When ordered Ga0.5Al0.5Sb (No. 115) is calculated with PBEsol, the bulk modulus is 53 GPa. We ran HSE06 on HgBrCl (No. 62) and found that its calculated least direct gap is 3.49 eV. When YSbO2I2 (No. 8) is calculated with r2SCAN+rVV10, the net magnetic moment is 0.00 μB/atom. We ran harmonic phonons (r2SCAN, with PBEsol's Born charges) on Cs2KOsO6 (No. 42) and found that its lowest optical phonon at Γ (negative if imaginary) by r2SCAN is 63 cm⁻¹, its highest phonon at Γ without the LO shift by r2SCAN is 851 cm⁻¹, its lowest phonon among the waves that double the cell (negative if imaginary) by r2SCAN is 44 cm⁻¹, its most imaginary phonon (negative, or 0 if there is none) by r2SCAN is 0 cm⁻¹, its top of the phonon spectrum by r2SCAN is 858 cm⁻¹ and its mean phonon frequency by r2SCAN is 279 cm⁻¹. When LuMg4O4N (No. 139) is calculated with a calculation of effective masses (r2SCAN on HSE06's structure, without spin-orbit coupling), the mean hole mass is 0.29 mₑ, the density-of-states mass of the electrons is 0.65 mₑ, the electron mass in the lightest direction is 0.14 mₑ, the electrons' distance to the next band at their edge is 1.77 eV, the density-of-states mass of the holes is 1.42 mₑ and the hole mass in the lightest direction is 0.19 mₑ. In experiments on NaMgBO3 (C2/c), the volume is 10.02 Å³/atom (295 K, diffraction). When NaMgBO3 (C2/m) is calculated with r²SCAN, the volume is 9.9 Å³/atom. When Ac2HfO5 (No. 62) is calculated with r²SCAN, the formation energy is -3.64 eV/atom. In experiments on RbBF4 (Pnma), the refractive index is 1.333 (at 589 nm). We ran an independent-particle absorption spectrum (r2SCAN, shifted to HSE06's gap) on RbBF4 (No. 141) (gap: HSE06, wavelength: 280, thickness: 500) and found that its calculated height of the onset of absorption above the band gap is 0.79 eV, its spread of the onset of absorption between polarisations is 0.05 eV, its absorption coefficient at 280 nm is 0.00 per μm, its limiting solar efficiency of a film 500 nm thick is 0.0 %, its refractive index at 280 nm is 1.38 and its birefringence at 280 nm is 0.000. We ran r2SCAN+rVV10 on CsTaSe3 (No. 194) and found that its density is 6.14 g/cm³, its energy above competing phases is 16 meV/atom, its cohesive energy is 4.58 eV/atom and its states at Fermi level is 0.31 per eV per atom. When AuSiP (No. 160) is calculated with HSE06 with spin-orbit coupling, the excess of the least direct gap over the band gap by HSE06 with spin-orbit coupling is 0.08 eV and the narrowing of HSE06's band gap by spin-orbit coupling is 0.04 eV. We ran GFN1-xTB (tight binding) on ordered Sn0.25Si0.75 (No. 115) (+1.5% uniaxial strain along [110]) and found that its lowest optical phonon at the zone centre (negative if imaginary) is 73.82 cm⁻¹. Measurements on SiO2 (P3221) find a volume of 12.55 Å³/atom (diffraction). We ran PET-OMAD-S+D3(BJ) (machine-learned potential) on β-cristobalite SiO2 (No. 122) and found that its volume is 14.4 Å³/atom.